DFT results

[r²SCAN+rVV10] orthorhombic Ba2Hg3 (space group #71): net magnetic moment μ = 0.00 μB per atom
[DFT-r2SCAN] hexagonal Mg6NiGa2 (space group #189), spin-paired calculation: E_form = -0.14 eV per atom
[DFT (LDA)] rhombohedral ordered AlP0.2As0.6Sb0.2 (space group #160), (11-20)-oriented surface, 4.1 Å thick film: computed E_g^dir = 1.950 eV
[DFT-PBEsol] VZr2CN2 (space group I4mm): computed bandgap energy = 0.00 eV
[r²SCAN+D4] GaGeS (space group R-3m): net magnetic moment μ = 0.00 μB per atom
[r²SCAN+rVV10] orthorhombic Ca2ThO4 (space group #63): atomic volume = 14.5 Å³ per atom
[DFT-PBEsol] MgNb2MoH4 (space group P4/mmm): logarithmically averaged phonon energy ħω_log = 33.9 meV, London magnetic penetration depth of the defect-free crystal = 60 nm, coherence length ξ of the defect-free superconductor = 283 nm, Fermi-surface variation of the superconducting energy gap Δ = 92 %, λ⟨ω²⟩ = 2381 meV²
[r²SCAN+U] monoclinic Na2CoAlO4 (space group #12): atomic volume = 9.3 Å³ per atom
[DFT-PBE] tetragonal BaAu2S2 (space group #141): atomic volume = 27.8 Å³ per atom [experiment: volume 26.10 Å³/atom (293 K, diffraction)]
[r²SCAN, from the optical spectrum] trigonal ScHfTi2N4 (space group #156): plasma frequency of the conduction electrons = 5.51 eV
[r²SCAN with independent particles and r²SCAN's gap, at long wavelengths] K3CoF6 (space group Fm-3m), gap: own, wavelength: 589, thickness: 500: long-wavelength refractive index (IPA) = 1.52, independent-particle birefringence Δn in the long-wavelength limit = 0.000
[DFT-r2SCAN] rhombohedral Ni3ZnInS2 (space group #166): atomic volume = 15.2 Å³ per atom
[DFT-HSE06] monoclinic LiHgB3O6 (space group #12) (remark: without LO-TO splitting): highest-frequency Γ mode without LO–TO splitting = 1542 cm-1
[PET-OMat, quasi-harmonic to first order, on a structure that the potential relaxed and DFT didn't] tetragonal LiNi4O5 (space group #87): MLIP-predicted CLTE at T = 300 K, averaged over the three axes = 16.5 ppm/K, lattice thermal expansion coefficient (1/a)(da/dT) at 300 K with an ML potential = 13.4 ppm/K, linear thermal expansion coefficient along the b axis at 300 K from a machine-learned potential = 13.4 ppm/K, α_c (300 K, MLIP) = 22.8 ppm/K
[DFT-r2SCAN] orthorhombic Ba3RhO5 (space group #71): oxygen p-band centre (occupied states only) = -2.59 eV
[DFT-PBE] monoclinic LiB2O3F (space group #4): atomic volume = 8.4 Å³ per atom